- monoclinic LiYbW₂O₈ [P2/c, monoclinic]: BLYP lattice constant a 5.030 Å, lattice constant b 6.155 Å, lattice constant c 11.105 Å, cell angle β 115.56 degrees
- monoclinic Y₄InS₂ [P2₁/m, monoclinic]: r2SCAN lattice constant a 3.960 Å, lattice constant b 13.53 Å, lattice constant c 6.863 Å
- tetragonal In₂CS [I4̄2d, tetragonal], under uniaxial strain of +3% in the [110] direction: HSE06 lattice constant a 5.633 Å, lattice constant c 10.52 Å, density 5.452 g/cm³, mean distance to the nearest neighbour 2.283 Å, shortest distance from In to its first shell of neighbours 2.172 Å, longest distance from In to its first shell of neighbours 2.180 Å
- La10Sn4O3 [I4/mmm], Al substituting for Sn (9-fold site), 1 in 8: r2SCAN lattice constant a 5.012 Å, lattice constant c 37.08 Å, mean distance from the doped site to its 9 nearest neighbours 3.432 Å, change in volume per atom -0.293 %
- trigonal In₂Al₂As₃Sb [P3m1, trigonal], germanium incorporated on the antimony sublattice, 1/4 substitution: r2SCAN lattice constant a 4.211 Å, lattice constant c 13.97 Å, mean distance from the doped site to its 4 nearest neighbours 2.513 Å, change in volume per atom -1.515 %
- zinc blende indium monoarsenide [F4̄3m, cubic]: HSE06 lattice constant a 6.109 Å; vs experiment: a = 6.06 Å (cubic)
- C6N4 [P21/c], +1.6% biaxial strain in the (010) plane: r²SCAN+D3(BJ) lattice constant a 6.964 Å, lattice constant b 5.895 Å, lattice constant c 9.533 Å, density 1.408 g/cm³, mean distance to the nearest neighbour 1.201 Å, shortest distance from C to its first shell of neighbours 1.158 Å; vs experiment: C6N4 (P21/c): b = 6.21 Å (295 K, X-ray diffraction, on the paper's own axes)
- tetragonal ZrNbAs [I4/mmm, tetragonal], biaxially strained by +0.8% in the (001) plane: r2SCAN lattice constant a 3.937 Å, lattice constant c 14.45 Å, density 7.685 g/cm³, mean distance to the nearest neighbour 2.771 Å, shortest distance from Nb to its first shell of neighbours 2.784 Å, longest distance from Nb to its first shell of neighbours 2.788 Å
- Sc3C2 [P-3m1], at 5 GPa: r2SCAN lattice constant a 3.323 Å, lattice constant c 8.156 Å, density 3.383 g/cm³, mean distance to the nearest neighbour 2.221 Å, shortest distance from Sc to its first shell of neighbours 2.177 Å, longest distance from Sc to its first shell of neighbours 2.396 Å
- orthorhombic Ba₂CdAsBi [Cmc2₁, orthorhombic], germanium incorporated on the arsenic sublattice, 1/6 substitution: r2SCAN lattice constant a 4.808 Å, lattice constant b 17.72 Å, lattice constant c 8.569 Å, mean distance from the doped site to its 2 nearest neighbours 2.777 Å, change in volume per atom 0.232 %
- LiFePO4 [Pnma]: PBE lattice constant a 10.411 Å, lattice constant b 6.041 Å, lattice constant c 4.734 Å; vs experiment: a = 4.695, b = 10.319, c = 6.003 Å (olivine, powder, 300 K, Pbnm setting, X-ray diffraction, on the paper's own axes)
- monoclinic ZnN₆ [P2₁/c, monoclinic], biaxially strained by -1% in the (001) plane: r²SCAN+D3(BJ) lattice constant a 3.406 Å, lattice constant b 15.93 Å, lattice constant c 7.384 Å, density 2.656 g/cm³, mean distance to the nearest neighbour 1.277 Å, shortest distance from Zn to its first shell of neighbours 1.970 Å; vs experiment: ZnN6 (P21/c): a = 3.459, b = 16.261 Å (experimental cell quoted from ICSD 430428, on the paper's own axes)